[r2SCAN+rVV10] Rb3Bi2NpS6 (C2/m): volume = 28 Å³ per atom
[r²SCAN] Pt2ZnAl2 (P-3m1), (10-10) surface, ending in half a plane of Zn over PtAl: outer atoms move out from slab middle (Zn) = 0.00 Å
[r²SCAN] intermetallic CeIrAl (#62): largest spin moment within a sphere = 0.56 μB
[r²SCAN] Ca2Ir3Al9 (C2/c): states at the Fermi level per eV per atom of its element (Ca 3d) = 0.41, states at the Fermi level per eV per atom of its element (Ir 5d) = 0.30, states at the Fermi level per eV per atom of its element (Al 3p) = 0.27
[HSE06 + spin-orbit coupling] scandium oxyorthosilicate (Sc2SiO5) (#141), holes in the valence band: Seebeck coefficient at 600 K (doping 1e+18 per cm³) = 799 μV/K, Seebeck coefficient at 600 K (doping 1e+19 per cm³) = 600 μV/K, Seebeck coefficient at 600 K (doping 1e+20 per cm³) = 403 μV/K, Seebeck coefficient at 600 K (doping 1e+21 per cm³) = 212 μV/K
[r²SCAN] ferric selenite (Fe2(SeO3)3) (#176): volume = 14 Å³ per atom [measured: volume = 14.04 Å³/atom (293 K, diffraction)]
[r2SCAN+rVV10] CsCuZrTeSe2 (#63): mean Bader basin volume (Cs) = 37.7 Å³, mean Bader basin volume (Cu) = 14.5 Å³, mean Bader basin volume (Zr) = 14.0 Å³, mean Bader basin volume (Te) = 36.8 Å³, mean Bader basin volume (Se) = 35.2 Å³
[HSE06+D3(BJ)] C4S6 (#14): theoretical smallest direct gap = 2.225 eV
[r2SCAN+rVV10] La2YZrAs4 (lanthanum yttrium zirconium arsenide) (#10): mean Bader basin volume (La) = 22.3 Å³, mean Bader basin volume (Y) = 15.5 Å³, mean Bader basin volume (Zr) = 15.5 Å³, mean Bader basin volume (As) = 31.8 Å³
[r2SCAN + spin-orbit coupling] zinc hydrazinecarboxylate (ZnC2O4N4H6) (#7), holes in the valence band: Seebeck coefficient at 900 K (doping 1e+18 per cm³) = 811 μV/K, Seebeck coefficient at 900 K (doping 1e+19 per cm³) = 612 μV/K, Seebeck coefficient at 900 K (doping 1e+20 per cm³) = 414 μV/K, Seebeck coefficient at 900 K (doping 1e+21 per cm³) = 214 μV/K
[r²SCAN] intermetallic Mg4ZnIn4 (#139): quadrupole coupling size (Zn) = 4.81 MHz, highest NQR line (Zn) = 1.44 MHz, field gradient Vzz (In) = 4.09 ×10²¹ V/m², field gradient's asymmetry (In) = 0.07, quadrupole coupling size (In) = 76.3 MHz, highest NQR line (In) = 12.7 MHz
[r2SCAN+rVV10] P6_3/mmc Ti3AlC2(0001) on top of Fm-3m TaN(100): work of separation = 3.79 J/m², shortest distance across = 2.03 Å, contact potential = 1.73 eV
[PET-OMat-S (machine-learned potential)] ScCoAl5 (P4/mmm), neutral Al-on-Sc antisite, 28-atom cell, from the pure elements: formation energy = 2.6 eV
[r2SCAN+rVV10] Ni5SbTe2 (#139): mean Bader charge (Ni) = -0.04 e, mean Bader charge (Sb) = 0.31 e, mean Bader charge (Te) = -0.05 e
[r2SCAN+rVV10] GeSb2O5 (Cmc21): theoretical band gap = 2.9 eV
[r²SCAN] intermetallic Zr2Ni7(1 1 0) surface (#12), Zr-terminated, with Ni and Ni beneath and, on the other side, Ni-terminated, with Zr, Ni and Ni beneath: mean surface energy = 2.49 J/m², mean tensile surface stress averaged over directions = 1.4 N/m